r2SCAN+rVV10 run on C₆H₄KN₃O₃S (P2₁2₁2₁, orthorhombic) finished: potassium 3p occupation number per atom = 6.0, potassium 3p band centre (filled states only, valence band top at zero) = -11.61 eV, carbon 2p occupation number per atom = 2.9, carbon 2p band centre (filled states only, valence band top at zero) = -4.76 eV, oxygen 2p occupation number per atom = 4.9, oxygen 2p band centre (filled states only, valence band top at zero) = -2.87 eV
DFT (r2SCAN) run on CsCuHfS₃ (P2₁/m, monoclinic) finished: net spin moment = 0.0 μB per atom
r2SCAN+rVV10 with HSE06 band edges run on BiInO₃(010)/LaInO₃(001) heterostructure finished: valence band offset of BiInO₃ with respect to LaInO₃ = 0.565 eV, conduction band offset of BiInO₃ with respect to LaInO₃ = 0.0538 eV
DFT (r2SCAN) run on SrNiSn4 (Cmcm) finished: Sr-site Vzz = -1.76 ×10²¹ V/m², Sr quadrupolar asymmetry parameter ηQ = 0.62, Sr quadrupolar coupling constant CQ (absolute value) = 13.0 MHz, maximum strontium nuclear quadrupole resonance (NQR) frequency = 2.10 MHz, Ni-site Vzz = -0.80 ×10²¹ V/m², Ni quadrupolar asymmetry parameter ηQ = 0.33
r2SCANh, of the electrons alone, at long wavelengths run on HNSr₂ (R3̄m, rhombohedral) finished: n_max − n_min = 0.061, refractive index n = 2.176
DFT-PBEsol run on ordered Ga₀.₇₅Al₀.₂₅P₀.₇₅As₀.₂₅ (Cm, monoclinic) finished: atomic volume = 21 Å3/atom
SCAN run on AuCl (I4₁/amd, tetragonal), +3% equibiaxial strain in (001) finished: calculated band gap = 2.0 eV
DFT (r2SCAN) run on NaLi5F6 (C2/m) finished: me* (DOS) = 0.80 m_0, effective density of states in the conduction band at room temperature = 1.8e+19 per cm³, energy of the next conduction band above the lowest one = 2.33 eV, effective mass (holes) = 4.6 m_0, effective hole mass for density of states calculations = 14 m_0, effective density of states in the valence band at room temperature = 1.4e+21 per cm³
r2SCAN+U run on NiₓFe₁₋ₓWO₄ (x = 0.25) (P2/c, monoclinic), disordered solid solution finished: mixing energy per atom (ΔE_mix) = 0.3 meV per atom, symmetric Margules parameter W = 0.009 eV per shared site, net magnetic spin moment μ_spin = 0.00 μB per atom, theoretical density = 7.58 g/cm3, volume in excess of the Vegard's law prediction = -0.2 %
DFT (r2SCAN) run on MnNb₃Ru₄ (Pmmm, orthorhombic) finished: elastic constant C11 = 324 GPa, elastic constant C12 = 192 GPa, elastic constant C13 = 194 GPa, elastic constant C22 = 326 GPa, elastic constant C23 = 159 GPa, elastic constant C33 = 350 GPa
DFT (r2SCAN) run on Sr2DyRuO6 (P21/c) finished: percent change in lattice parameter a per 1% change in volume = 0.31, percentage b-axis strain at 1% volumetric strain = 0.35, percentage change in lattice constant c for a volume change of 1% = 0.32
DFT (r2SCAN) run on Ge₂Mn₆P (P6̄2m, hexagonal) finished: elastic constant C11 = 265 GPa, elastic constant C12 = 94.2 GPa, elastic constant C13 = 105 GPa, elastic constant C33 = 190 GPa, elastic constant C44 = 101 GPa
r2SCAN+rVV10 run on Ba₃Bi₄Sc₂ (C2/m, monoclinic) finished: barium phonon band centre = 72 cm⁻¹, scandium phonon band centre = 184 cm⁻¹, bismuth phonon band centre = 68 cm⁻¹
DFT (r2SCAN) run on Ni8AlGe2 (Immm) finished: germanium 4p occupation number per atom = 3.2, DOS-weighted average of E − EF over occupied Ge 4p states = -4.57 eV
DFT-PBEsol run on CMoNTi (P3̄m1, trigonal), neutral titanium-on-molybdenum antisite defect, 32-atom simulation cell finished: DOS near EF (about ±0.4 eV) = 0.473 states/eV per atom
MACE-MPA-0 (machine-learned potential) run on B-Ta2O5 (C2/c), -1.5% uniaxial strain along [100] finished: atomic volume = 12 Å3/atom; vs lab value: unstrained Ta2O5 (Pmmm): volume 12.73 Å³/atom (diffraction)
r2SCAN with HSE06 band edges run on CaO₂ (C2/c, monoclinic), substitutional nitrogen on the oxygen site finished: E(+1/0) - E_VBM = 1.68 eV, E_CBM - E(+1/0) = 3.49 eV, E(0/-1) - E_VBM = 2.85 eV, E_CBM - E(0/-1) = 2.32 eV
DFT (r2SCAN) run on LiYbS2 (R-3m) finished: electronic density of states at the Fermi level N(EF) = 0.44 per eV per atom
DFT (r2SCAN) run on AgO₆WZn₂ (C2/m, monoclinic) finished: me* (DOS) = 8.1 m_0, effective density of states in the conduction band at room temperature = 5.8e+20 per cm³, CB1–CB2 separation within the CBM spin channel = 1.65 eV, effective mass (holes) = 8.3 m_0, effective hole mass for density of states calculations = 5.9 m_0, effective density of states in the valence band at room temperature = 3.6e+20 per cm³
DFT (r2SCAN) run on MgIrO4 (Pnc2), at 300 K finished: κL along a = 14 W m-1 K-1, κL,b = 21 W m-1 K-1, κL along c = 31 W m-1 K-1
DFT (r2SCAN) run on CaSnSr (P4/nmm, tetragonal) finished: me* (DOS) = 0.61 m_0, effective density of states in the conduction band at room temperature = 1.2e+19 per cm³, energy of the next conduction band above the lowest one = 0.00 eV, effective mass (holes) = 0.95 m_0, effective hole mass for density of states calculations = 2.5 m_0, effective density of states in the valence band at room temperature = 9.9e+19 per cm³
PBE0-1/3 run on ordered Mg₀.₅Zn₀.₅Te₀.₁₂₅S₀.₁₂₅Se₀.₇₅ (Cm, monoclinic) finished: calculated band gap = 3.6 eV
DFT (r2SCAN) run on Y2Ti2Si2C (I4/mmm) finished: net spin moment = 0.3 μB per atom
r2SCAN with HSE06 band edges run on CaHfO₅Si (C2/c, monoclinic), oxygen vacancy, Wyck. 4e, frac. coords 0 0.09 0.25, defect's lowest-energy growth limit (remark: further charges may be stable) finished: defect formation energy at mid-gap = 0.21 eV